Simulation summary

Compound & Symmetry & System & Functional & Remark & Result & measured \\
\hline
monoclinic selenium (Se) & C2/m, monoclinic & under 2 GPa & rVV10 & - & average volume per atom 26.6 Å³/atom & Se (P21/c) at ambient pressure: volume 30.13 Å³/atom (diffraction) \\
trigonal Bi4GeTe7 & P-3m1, trigonal & structure from r2SCAN with the rVV10 vdW correction & evGW0 & - & calculated minimum direct energy gap 0.99 eV & band gap 0.17 eV (layered, alternating Bi2Te3 quintuple and GeBi2Te4 septuple layers, PbBi4Te7 type, single crystal, 23 K, ARPES) \\
NiNbO4 & P2/c & - & r2SCAN+U & - & energy above hull (E_hull) 109 meV/atom; density 5.75 g/cc & - \\
triclinic Gd2CuS2O14Te2(010) & P-1, triclinic & O termination above O and GdSO2Te, from the bulk band edges & hybrid DFT (HSE06) & - & surface ionization energy 8.30 eV & - \\
hexagonal Ta4GeC2As & P-6m2, hexagonal & - & DFT (r2SCAN) & - & calculated E_g (with SOC) 0.00 eV & - \\
Si0.75Ge0.25 on (110) Si with Tl substitution for either Ge or Si at the interface & - & 1.19 x 10^14 cm^-2 & hybrid DFT (HSE06) & the alloy is an ordered stand-in & energy with respect to the main interfacial site when replacing Si in the silicon interior 0.12 eV; site energy w.r.t. the main interface site (substituting for Si, 1st Si0.75Ge0.25 atomic layer) 0.00 eV; E(Si site, 2nd Si0.75Ge0.25 atomic layer) − E(main interface site) 0.00 eV; energy at the Si site in bulk Si0.75Ge0.25 relative to the main interface site -0.03 eV & - \\
cubic Fe2Ca3Si3O12 & Ia-3d, cubic & - & r2SCAN+U & - & phonon free energy at 50 K 82 meV/atom; phonon free energy at 100 K 81 meV/atom; phonon free energy at 200 K 75 meV/atom; phonon free energy at 298 K 63 meV/atom; phonon free energy at 600 K -7 meV/atom; phonon free energy at 1000 K -153 meV/atom & - \\
tetragonal Pt2Hf2Ca & I4/mmm, tetragonal & - & DFT (r2SCAN) & - & C11 191 GPa; C12 80.1 GPa; C13 92.2 GPa; C33 156 GPa; C44 33.9 GPa; C66 55.7 GPa & - \\
rhombohedral BaTiO3(11-20)/cubic Y2Ti2O7(110) interface & - & - & r2SCAN+rVV10 & - & work of separation per unit area 1.31 J m-2; minimum atom–atom distance between film and substrate 1.80 angstrom; interface dipole 0.219 eV & - \\
Ga4GeSb2Te & I-42m & - & r2SCAN+rVV10 & - & tellurium electric field gradient (V_zz) -3.86 ×10²¹ V/m²; EFG asymmetry parameter η at the Te site 0.00 & - \\
trigonal thallous selenide (Tl2Se) & P-3m1, trigonal & - & r2SCAN+rVV10 & - & interband ε_2 at 0.5 eV 0.01; interband ε_2 at 0.75 eV 0.42; interband ε_2 at 1 eV 0.77; interband ε_2 at 1.25 eV 4.2; interband ε_2 at 1.5 eV 5.5; interband ε_2 at 2 eV 11 & - \\
VS2 & R-3m & - & DFT (LDA) & - & average volume per atom 16.1 Å³/atom & - \\
tetragonal NiSc2La & P4/mmm, tetragonal & - & DFT-PBEsol & - & Debye temperature derived from elastic moduli 281.3 K & - \\
triclinic Ag3Ru(NH3)6(CN)6·2H2O & P-1, triclinic & - & r2SCAN+rVV10 & - & VBM offset between the two spin channels 0.08 eV; width of the fully spin-polarized energy window above the CBM 2.23 eV & - \\
Sr2Hf3O8 & C2/m & Sr vacancy & r2SCAN with HSE06 band edges & - & zero-phonon transition energy for electron capture by the q = -1 defect 4.28 eV; Franck-Condon shift d_FC for capture of an electron by a center of charge -1 1.47 eV; mean energy of the phonons coupled to electron capture by a center of charge -1 50 meV; lower bound to the Huang-Rhys S factor for electron capture at a centre in charge state -1 29.2; classical NMP barrier (e⁻ capture, initial charge state -1) 1.34 eV; vertical emission energy for radiative electron capture by the -1 state 2.81 eV & - \\
tetragonal GaAlSe5 & I-4, tetragonal & under 1 GPa & DFT (r2SCAN) & - & minimum optical phonon frequency ω_min at the Γ point (imaginary modes negative) 93.31 cm-1; mean clamped-ion dielectric constant 9.064; zero-frequency electronic refractive index (directional average) 3.011; Δn (n_e − n_o) -0.675 & - \\